According to HSE06 + spin-orbit coupling, p-type conduction in Sr3SiO in Pnma has a Seebeck coefficient (1e+18 cm⁻³ doping, 300 K) of 438 μV/K, a Seebeck coefficient (1e+19 cm⁻³ doping, 300 K) of 252 μV/K, a Seebeck coefficient (1e+20 cm⁻³ doping, 300 K) of 102 μV/K and a Seebeck coefficient (1e+21 cm⁻³ doping, 300 K) of 20 μV/K. In the lab, VRh3 (Pm-3m) shows a volume of 13.66 Å³/atom (diffraction). At the r2SCAN level, VRh3 in P6_3/mmc shows a volume per atom of 13 Å3/atom.